Computed values

trigonal Eu$_{2}$PF$_{2}$ (space group No. 164); PBE; max. atomic moment: 6.43 μ_B; magnetization: 1.51 T; abs((N_↑ − N_↓)/(N_↑ + N_↓)) at E$_{F}$: 100 %; E(lowest non-FM order) − E(FM): 1 meV per magnetic atom
monoclinic nickel phosphorus trisulfide (space group No. 12); r2SCAN+rVV10; max. atomic moment: 1.39 μ_B; magnetization: 0.00 T; E(lowest non-FM order) − E(FM): -56 meV per magnetic atom; vs expt.: ordered moment = 1.05 μB (for Ni, by neutron diffraction)
BaMn2Sb2 (space group I4/mmm); r2SCAN+rVV10; max. atomic moment: 4.12 μ_B; magnetization: 0.00 T; E(lowest non-FM order) − E(FM): -312 meV per magnetic atom; vs expt.: ordered moment = 3.83 μB (tetragonal ThCr2Si2-type, single crystal, for Mn, 6 K, single-crystal neutron diffraction)
monoclinic iron(II,III) oxide (space group No. 12); r2SCAN+U; max. atomic moment: 3.92 μ_B; magnetization: 0.77 T; E(lowest non-FM order) − E(FM): -152 meV per magnetic atom; vs expt.: Fe3O4 (Fd-3m): ordered moment = 3.6 μB (single crystal, for Fe, 298 K, B (octahedral) site, possibly 1.2% Ti, room temperature uncertain); Fe3O4 (magnetite, Fd-3m): saturation magnetisation = 0.6 T (saturation)
monoclinic FeP$_{2}$O$_{4}$F$_{4}$ (space group No. 5); r2SCAN+U; max. atomic moment: 3.42 μ_B; magnetization: 0.00 T; E(lowest non-FM order) − E(FM): -1 meV per magnetic atom
monoclinic rubidium cadmium palladium oxide RbCd$_{3}$PdO$_{5}$ (space group No. 10); r2SCAN; max. atomic moment: 0.48 μ_B; magnetization: 0.00 T; E(lowest non-FM order) − E(FM): -19 meV per magnetic atom
tetragonal Mn$_{2}$NaSbSe (space group No. 99); r2SCAN; max. atomic moment: 4.08 μ_B; magnetization: 0.00 T; E(lowest non-FM order) − E(FM): -375 meV per magnetic atom
LiMn2O4 (space group P-3m1); r2SCAN+U; max. atomic moment: 4.21 μ_B; magnetization: 1.20 T; E(lowest non-FM order) − E(FM): 9.7 meV per magnetic atom
orthorhombic AgAsF$_{7}$ (space group No. 74); r2SCAN; max. atomic moment: 0.47 μ_B; magnetization: 0.00 T; E(lowest non-FM order) − E(FM): -80 meV per magnetic atom
Bi2FeTe4 (space group R-3m); r2SCAN+rVV10; max. atomic moment: 3.37 μ_B; magnetization: 0.00 T
monoclinic calcium ytterbium tantalum oxide Ca$_{2}$YbTaO$_{6}$ (space group No. 14); r2SCAN; max. atomic moment: 0.94 μ_B; magnetization: 0.00 T
cubic intermetallic MnNiBi (space group No. 216); r2SCAN; max. atomic moment: 4.02 μ_B; magnetization: 0.87 T; abs((N_↑ − N_↓)/(N_↑ + N_↓)) at E$_{F}$: 40 %; E(lowest non-FM order) − E(FM): 131 meV per magnetic atom
tetragonal cobalt aluminum silicide CoAlSi (space group No. 139); r2SCAN; max. atomic moment: 0.12 μ_B; magnetization: 0.03 T; abs((N_↑ − N_↓)/(N_↑ + N_↓)) at E$_{F}$: 6 %; E(lowest non-FM order) − E(FM): 0.0 meV per magnetic atom
orthorhombic cerium cobalt germanide Ce$_{2}$CoGe$_{6}$ (space group No. 38); r2SCAN (remark: the magnetic order is undecided); max. atomic moment: 0.86 μ_B; magnetization: 0.01 T; abs((N_↑ − N_↓)/(N_↑ + N_↓)) at E$_{F}$: 38 %
hexagonal intermetallic CoNi (space group No. 194); PBE; max. atomic moment: 1.75 μ_B; magnetization: 1.25 T; abs((N_↑ − N_↓)/(N_↑ + N_↓)) at E$_{F}$: 74 %; E(lowest non-FM order) − E(FM): 69 meV per magnetic atom; vs expt.: CoNi (alloy, Fm-3m): ordered moment = 1.8 μB (for Co, neutron diffuse scattering), saturation moment per atom = 1.235 μB (magnetic induction)
orthorhombic intermetallic Gd$_{3}$Pt$_{13}$Pb$_{2}$ (space group No. 44); r2SCAN; max. atomic moment: 7.02 μ_B; magnetization: 0.25 T; abs((N_↑ − N_↓)/(N_↑ + N_↓)) at E$_{F}$: 1 %; E(lowest non-FM order) − E(FM): 0.0 meV per magnetic atom
monoclinic CrAs$_{2}$O$_{7}$ (space group No. 4); r2SCANh; max. atomic moment: 1.68 μ_B; magnetization: 0.17 T; E(lowest non-FM order) − E(FM): 1 meV per magnetic atom
tetragonal intermetallic ReBeGa$_{2}$ (space group No. 139); r2SCAN (remark: the magnetic order is undecided); max. atomic moment: 0.64 μ_B; magnetization: 0.00 T; abs((N_↑ − N_↓)/(N_↑ + N_↓)) at E$_{F}$: 0.0 %; E(lowest non-FM order) − E(FM): -3 meV per magnetic atom
Ce3Pt2Sn3 (space group Cmcm); r2SCAN; max. atomic moment: 1.02 μ_B; magnetization: 0.00 T; abs((N_↑ − N_↓)/(N_↑ + N_↓)) at E$_{F}$: 0.0 %; E(lowest non-FM order) − E(FM): -12 meV per magnetic atom
tetragonal strontium manganese arsenide SrMn$_{2}$As$_{2}$ (space group No. 139); r2SCAN+rVV10; max. atomic moment: 3.85 μ_B; magnetization: 0.00 T; E(lowest non-FM order) − E(FM): -444 meV per magnetic atom; vs expt.: SrMn2As2 (trigonal CaAl2Si2-type, P-3m1): ordered moment = 3.6 μB (for Mn, neutron diffraction)
orthorhombic K$_{2}$O$_{7}$Cl (space group No. 31); PBEsol (remark: the magnetic order is undecided); max. atomic moment: 0.28 μ_B; magnetization: 0.00 T; E(lowest non-FM order) − E(FM): 0.0 meV per magnetic atom
rhombohedral bismuth manganese oxide Bi$_{2}$Mn$_{5}$O$_{12}$ (space group No. 148); r2SCAN (remark: the magnetic order is undecided); max. atomic moment: 3.88 μ_B; magnetization: 0.34 T; E(lowest non-FM order) − E(FM): -28 meV per magnetic atom
ThMn2SiC (space group Cmcm); r2SCAN; max. atomic moment: 2.69 μ_B; magnetization: 0.00 T; abs((N_↑ − N_↓)/(N_↑ + N_↓)) at E$_{F}$: 0.0 %; E(lowest non-FM order) − E(FM): -201 meV per magnetic atom
Cs2MoTcCl9 (space group R3m); r2SCAN+U; max. atomic moment: 2.01 μ_B; magnetization: 0.00 T
beta-copper pyroarsenate; r2SCAN; max. atomic moment: 0.69 μ_B; magnetization: 0.00 T; E(lowest non-FM order) − E(FM): -23 meV per magnetic atom
monoclinic cesium chromium fluoride CsCr$_{2}$F$_{6}$ (space group No. 5); r2SCAN+U; max. atomic moment: 3.09 μ_B; magnetization: 0.00 T; E(lowest non-FM order) − E(FM): -4 meV per magnetic atom
trigonal Tl$_{2}$Co$_{3}$O$_{11}$S$_{2}$ (space group No. 150); r2SCAN; max. atomic moment: 2.64 μ_B; magnetization: 0.00 T; E(lowest non-FM order) − E(FM): -111 meV per magnetic atom
YFeAl (space group R-3m); r2SCAN; max. atomic moment: 2.64 μ_B; magnetization: 0.00 T; abs((N_↑ − N_↓)/(N_↑ + N_↓)) at E$_{F}$: 0.0 %; E(lowest non-FM order) − E(FM): -37 meV per magnetic atom; vs expt.: YFeAl (MgZn2 type, P63/mmc): saturation moment per atom = 0.033 μB
tetragonal nickel chromium sulfide NiCr$_{2}$S$_{4}$ (space group No. 109); r2SCAN; max. atomic moment: 2.67 μ_B; magnetization: 0.39 T; vs expt.: NiCr2S4 (monoclinic, C2/m): ordered moment = 2 μB (for Cr, neutron diffraction)
orthorhombic manganese iron arsenide Mn$_{2}$FeAs (space group No. 63); r2SCAN; max. atomic moment: 3.82 μ_B; magnetization: 0.00 T; abs((N_↑ − N_↓)/(N_↑ + N_↓)) at E$_{F}$: 0.0 %; E(lowest non-FM order) − E(FM): -113 meV per magnetic atom
MgCd2Fe3O8 (space group C2/m); r2SCAN+U; max. atomic moment: 3.99 μ_B; magnetization: 0.00 T; E(lowest non-FM order) − E(FM): -15 meV per magnetic atom
NiAs2O6 (space group P-31m); r2SCAN; max. atomic moment: 1.71 μ_B; magnetization: 0.00 T; E(lowest non-FM order) − E(FM): -7 meV per magnetic atom; vs expt.: ordered moment = 2.11 μB (for Ni, neutron powder diffraction)